DFT results

NbMoCN (space group P3m1, no. 156); AM05; density of states N(E) averaged over approximately E_F ± 0.2 eV: 0.293 states/eV per atom; ⟨v_F⟩: 3.436 10⁵ m/s
divanadium carbide (V2C) (space group P-3m1, no. 164); DFT-PBE; density of states N(E) averaged over approximately E_F ± 0.2 eV: 0.522 states/eV per atom
AlB2-type vanadium diboride, at 15 gigapascals; DFT-PBE; density of states N(E) averaged over approximately E_F ± 0.2 eV: 0.381 states/eV per atom; ⟨v_F⟩: 5.170 10⁵ m/s; arithmetic mean of the Voigt and Reuss shear moduli: 275.6 GPa; isotropic Young's modulus in the Voigt–Reuss–Hill (VRH) scheme: 652.0 GPa; elastic stiffness constant C11: 779.9 GPa; elastic stiffness constant C12: 154.9 GPa [experiment: VB2 (P6/mmm) at ambient pressure: Young's modulus = 510 GPa]
HfTaC2 (space group P4/mmm, no. 123); DFT-PBEsol; density of states N(E) averaged over approximately E_F ± 0.2 eV: 0.268 states/eV per atom; ⟨v_F⟩: 7.897 10⁵ m/s; arithmetic mean of the Voigt and Reuss shear moduli: 222.6 GPa; isotropic Young's modulus in the Voigt–Reuss–Hill (VRH) scheme: 534.4 GPa; elastic stiffness constant C11: 574.2 GPa; elastic stiffness constant C12: 195.6 GPa [experiment: HfTaC2 (alloy, Fm-3m): Young's modulus = 549 GPa (95.7% dense)]
beta-tin (space group I4_1/amd, no. 141); DFT-PBEsol; density of states N(E) averaged over approximately E_F ± 0.2 eV: 0.470 states/eV per atom; ⟨v_F⟩: 12.90 10⁵ m/s; ħω_p (directional average): 9.151 eV; ħω_p,ab: 9.395 eV; Drude plasma energy ħω_p along the c axis: 8.642 eV; ρ × λ (directional average): 8.158 10⁻¹⁶ Ω m²
CaCu5-type LaCu5 (space group P6/mmm, no. 191); DFT-PBEsol; density of states N(E) averaged over approximately E_F ± 0.2 eV: 0.661 states/eV per atom; ħω_p (directional average): 4.950 eV; ħω_p,ab: 3.976 eV; Drude plasma energy ħω_p along the c axis: 6.472 eV; ρ × λ (directional average): 10.28 10⁻¹⁶ Ω m²; basal-plane ρλ: 14.09 10⁻¹⁶ Ω m²
ruthenium dioxide (RuO2) (space group P4_2/mnm, no. 136), uniaxial [001] strain of +1%; DFT (LDA); density of states N(E) averaged over approximately E_F ± 0.2 eV: 0.550 states/eV per atom; strain energy per atom: 1.311 meV atom⁻¹; stress along the uniaxial loading direction (positive for tension): 4.522 GPa
D022 vanadium trialuminide; r2SCAN+D3(BJ)-ATM (remark: doubtful); density of states N(E) averaged over approximately E_F ± 0.2 eV: 0.155 states/eV per atom
iridium oxide (IrO2) (space group P4_2/mnm, no. 136), at 6 gigapascals; DFT (LDA); density of states N(E) averaged over approximately E_F ± 0.2 eV: 0.439 states/eV per atom
hcp zinc, uniaxial [11-20] strain of +1.2%; rev-vdW-DF2; density of states N(E) averaged over approximately E_F ± 0.2 eV: 0.204 states/eV per atom; ⟨v_F⟩: 13.86 10⁵ m/s; strain energy per atom: 0.844 meV atom⁻¹; stress along the uniaxial loading direction (positive for tension): 1.494 GPa
TiMoS4 (space group Pm), sheet, 1 layer; DFT (LDA); density of states N(E) averaged over approximately E_F ± 0.2 eV: 0.540 states/eV per atom
Zr2Ag (space group I4/mmm, no. 139); LDA (VWN); density of states N(E) averaged over approximately E_F ± 0.2 eV: 0.638 states/eV per atom; ⟨v_F⟩: 4.146 10⁵ m/s
silver (Ag); rev-vdW-DF2; density of states N(E) averaged over approximately E_F ± 0.2 eV: 0.271 states/eV per atom; ⟨v_F⟩: 14.14 10⁵ m/s; arithmetic mean of the Voigt and Reuss shear moduli: 29.44 GPa; isotropic Young's modulus in the Voigt–Reuss–Hill (VRH) scheme: 80.24 GPa; elastic stiffness constant C11: 118.2 GPa; elastic stiffness constant C12: 87.16 GPa [experiment: shear modulus = 28 GPa (fcc), Young's modulus = 81 GPa, C11 = 124 GPa (single crystal, 300 K), C12 = 92 GPa (cubic, single crystal, 298 K, adiabatic)]
TaW (space group P2/m, no. 10); DFT-PBE; density of states N(E) averaged over approximately E_F ± 0.2 eV: 0.772 states/eV per atom
Hf2NbC2N (space group I4mm, no. 107); DFT (LDA); density of states N(E) averaged over approximately E_F ± 0.2 eV: 0.288 states/eV per atom
fluorite-type PtAl2 (space group Fm-3m), +3% biaxial strain in the (110) plane; DFT-r2SCAN; density of states N(E) averaged over approximately E_F ± 0.2 eV: 0.383 states/eV per atom; ⟨v_F⟩: 10.08 10⁵ m/s; average in-plane stress (tensile positive): 4.022 GPa
ordered W0.5Mo0.5 (space group R3, no. 146); AM05; density of states N(E) averaged over approximately E_F ± 0.2 eV: 0.487 states/eV per atom
TiTaWC3 (space group I4mm, no. 107); RPBE; density of states N(E) averaged over approximately E_F ± 0.2 eV: 0.305 states/eV per atom
MoW2 (space group Immm, no. 71); MS2; density of states N(E) averaged over approximately E_F ± 0.2 eV: 0.729 states/eV per atom; ⟨v_F⟩: 6.741 10⁵ m/s
1T-platinum ditelluride, -1.5% (10-10) biaxial strain, out-of-plane dimension fixed; PBE+SOC; density of states N(E) averaged over approximately E_F ± 0.2 eV: 0.436 states/eV per atom; ⟨v_F⟩: 5.245 10⁵ m/s
hexagonal Ti3Sn; rev-vdW-DF2; density of states N(E) averaged over approximately E_F ± 0.2 eV: 1.063 states/eV per atom
BaCu (space group P63/mmc); r2SCAN+D3(BJ); density of states N(E) averaged over approximately E_F ± 0.2 eV: 0.644 states/eV per atom
B11 TiAu (space group P4/nmm, no. 129); vdW-DF-C09; density of states N(E) averaged over approximately E_F ± 0.2 eV: 0.513 states/eV per atom; ⟨v_F⟩: 4.349 10⁵ m/s
LaAu2B2 (space group I4/mmm, no. 139); DFT-PBE; density of states N(E) averaged over approximately E_F ± 0.2 eV: 0.315 states/eV per atom
Ge2Sn (space group I4_1/amd, no. 141); DFT (LDA); density of states N(E) averaged over approximately E_F ± 0.2 eV: 0.078 states/eV per atom
TiMoC (space group I-4m2, no. 119); DFT-PBE; density of states N(E) averaged over approximately E_F ± 0.2 eV: 0.596 states/eV per atom
3R-tantalum disulfide; WC; density of states N(E) averaged over approximately E_F ± 0.2 eV: 0.733 states/eV per atom; ⟨v_F⟩: 2.796 10⁵ m/s
B2 MgAg (space group Pm-3m, no. 221); DFT-r2SCAN; density of states N(E) averaged over approximately E_F ± 0.2 eV: 0.269 states/eV per atom; ⟨v_F⟩: 13.26 10⁵ m/s; ħω_p (directional average): 8.615 eV; ρ × λ (directional average): 9.291 10⁻¹⁶ Ω m²
BaLi5 (space group P6/mmm, no. 191); DFT-PBE; density of states N(E) averaged over approximately E_F ± 0.2 eV: 0.834 states/eV per atom; arithmetic mean of the Voigt and Reuss shear moduli: 5.20 GPa; isotropic Young's modulus in the Voigt–Reuss–Hill (VRH) scheme: 13.58 GPa; elastic stiffness constant C11: 19.13 GPa; elastic stiffness constant C12: 7.78 GPa; elastic stiffness constant C13: 8.44 GPa
PdB (space group Pnma, no. 62); DFT (LDA); density of states N(E) averaged over approximately E_F ± 0.2 eV: 0.406 states/eV per atom
bcc barium; DFT (LDA); density of states N(E) averaged over approximately E_F ± 0.2 eV: 1.279 states/eV per atom; arithmetic mean of the Voigt and Reuss shear moduli: 6.57 GPa; isotropic Young's modulus in the Voigt–Reuss–Hill (VRH) scheme: 16.19 GPa; elastic stiffness constant C11: 13.52 GPa; elastic stiffness constant C12: 8.38 GPa; elastic stiffness constant C44: 12.06 GPa [experiment: shear modulus = 4.9 GPa (bcc), Young's modulus = 12.85 GPa (bcc (A2), 298 K), C11 = 12.6 GPa (single crystal), C12 = 8 GPa (single crystal), C44 = 9.5 GPa (single crystal)]
iron diantimonide (FeSb2) (space group Pnnm, no. 58), (001) surface plane, 6.2 Å thick layer; DFT-PBEsol (remark: doubtful); density of states N(E) averaged over approximately E_F ± 0.2 eV: 0.928 states/eV per atom